Q: What does DFT-r2SCAN give for Fe<sub>3</sub>Co<sub>4</sub>In (space group P4/mmm)?
A: The largest atomic moment is 3.11 μB, the magnetisation is 1.78 T, the size of the spin polarisation at Fermi level is 91 % and the lead of parallel spins over the best other order is 220 meV per magnetic atom.

Q: What does r²SCAN+U+rVV10 give for NiSbO(PO4) (space group P-1) (remark: the magnetic order is undecided)?
A: The net moment is 0.2 μB per atom.

Task: estimate the r²SCAN with spin–orbit coupling result for electrons in MoGe2 (space group Pnma) (remark: The undoped crystal's own electrons and holes change the coefficient by 10 μV/K or more up to 10²⁰ per cm³ at 300 K, up to 10²⁰ at 600 K and up to 10²¹ at 900 K, and the second set's often at heavier doping and lower temperature too. Those values, of which some even have their sign reversed, hang on the overlap, and on giving electrons and holes the same relaxation time).
Answer: Seebeck coefficient at 900 K (doping 1e+19 per cm³) -8 μV/K, Seebeck coefficient at 900 K (doping 1e+20 per cm³) -14 μV/K and Seebeck coefficient at 900 K (doping 1e+21 per cm³) -55 μV/K

Q: What does DFT-r2SCAN give for Ca<sub>2</sub>ZnBiN (space group P4/mmm)?
A: The unscreened plasma energy of free electrons is 2.26 eV, the least unscreened plasma energy over polarisations is 1.64 eV, the lowest plasmon is 13.87 eV, the sunlight absorbed by an opaque piece is 62 %, the daylight through a 10 nm film is 35 % and the width of hyperbolic range is 0.42 eV.

Task: estimate the DFT-HSE06 result for YbP (space group Fm-3m).
Answer: volume 22 Å³ per atom
Measurements on it find a volume of 21.39 Å³/atom (diffraction).

Q: What does r²SCAN with spin–orbit coupling give for C<sub>13</sub>H<sub>8</sub>Br<sub>2</sub>ClN<sub>3</sub>O<sub>2</sub> (space group P-1)?
A: The r2SCAN gap with the coupling is 2.19 eV.

Task: estimate the DFT-r2SCAN result for CrAu<sub>2</sub> (space group C2/m).
Answer: theoretical band gap with spin-orbit coupling 0.00 eV

Task: estimate the DFT-r2SCAN result for Na<sub>2</sub>AgPdCl<sub>6</sub> (space group P1).
Answer: energy above hull 18 meV/atom, cohesive energy 2.90 eV/atom and density 3.38 g/cm³

Q: What does DFT-HSE06 give for a cadmium atom occupying a gold lattice site (CdAu) in BaMg<sub>2</sub>Au (space group R3m) (1 out of 8) (remark: doubtful)?
A: The substitution energy is 1.1 eV.

Task: estimate the r²SCAN with spin–orbit coupling result for Nb6CrGa (space group Pm-3).
Answer: orbital moments (spins along a, Nb) -0.008 μB and orbital moments (spins along a, Cr) -0.039 μB

Task: estimate the DFT-r2SCAN result for Fe<sub>3</sub>Co<sub>3</sub>Ni<sub>2</sub> (space group Pmmm).
Answer: net moment 2.0 μB per atom

Q: What does MACE-MPA-0 (machine-learned potential) give for NaInAsH (space group P6<sub>3</sub>mc)?
A: The energy of formation is -0.3 eV per atom.